InScN2 (P-4m2) was studied in LDA, where its elastic Debye temperature θD equals 397.2 K.

Ca₃TeO₆ (P2₁/c) was studied in G0W0 with the Bethe-Salpeter equation (from r2SCAN) (remark: estimated for the indirect exciton, with the direct one at 5.33 eV), where its calculated Eg^opt (G0W0+BSE) equals 5.02 eV.

CaPdBi (F-43m) was studied in r2SCAN, where its volumetric mass density equals 7.67 g/cm³, its signed distance to the hull of all other phases (positive above) equals 41 meV per atom, its E_coh per atom equals 3.60 eV/atom and its N(EF) equals 0.72 per eV per atom.

Within r2SCAN, Pd₂Ga (Pnma) is found to have an enthalpy of formation of -0.65 eV/atom. Experiment gives it a formation enthalpy of -193.2 kJ/mol (powder, direct synthesis calorimetry).

Re₃Se₂Br₅ (R3) was studied in r2SCAN+rVV10, where its magnetization M equals 0.00 μ_B/atom.

Within EAM (force field), PdAuCu₆ (Fm-3m) is found to have an elastic Debye temperature θD of 225.3 K.

HfVGe₂ (P4/mmm) was studied in r2SCAN (remark: not the ground state; doubtful), where its compression modulus equals 112 GPa.

Within rev-vdW-DF2, ε-HfH2 (I4/mmm) is found to have an enthalpy of formation of -0.50 eV/atom. Experimentally, HfH2 (I4/mmm) has a formation enthalpy of -133 kJ/mol (298 K).

Sb₂GaP₂As (I-4m2) was studied in LDA (remark: doubtful: it includes the strain energy of another functional's geometry), where its enthalpy of formation equals 0.16 eV/atom.

CdTiS3 (I-42d) was studied in r2SCAN with independent particles and HSE06's gap, at 589 nm, where its birefringence at 589 nm (if below the direct band gap) equals 0.048 and its real part of the refractive index at 589 nm (provided the direct gap exceeds the photon energy) equals 2.70.

Within PET-OMAD-S+D3(BJ) (machine-learned potential), zinc-blende ZnSe (F-43m) is found to have a volume per atom of 21.7 Å3/atom. Experimentally, it has a volume of 22.76 Å³/atom (diffraction).

Na2Al2Sb2O7 (P-3m1) was studied in HSE06, where its calculated energy gap equals 4.32 eV.

Within HSE06, the ordered SnS₀.₅Se₀.₅ (11-20) surface (R-3m) (8.3 Å film) is found to have a VBM depth below vacuum of 4.85 eV.

Within r2SCAN+D4, ScNbI₆ (P2/m) is found to have a largest local moment of 0.66 μ_B, a magnetization of 0.00 T and a ferromagnetic stabilization energy relative to the lowest competing magnetic order of -1 meV per magnetic atom.

Within r2SCAN, SrPd₉P₃Te₂ (P6₃/mmc) is found to have an enthalpy of formation of -0.57 eV/atom.

Within r2SCAN, Hf3CdB4 (R-3m) is found to have a volume per atom of 12.8 Å3/atom.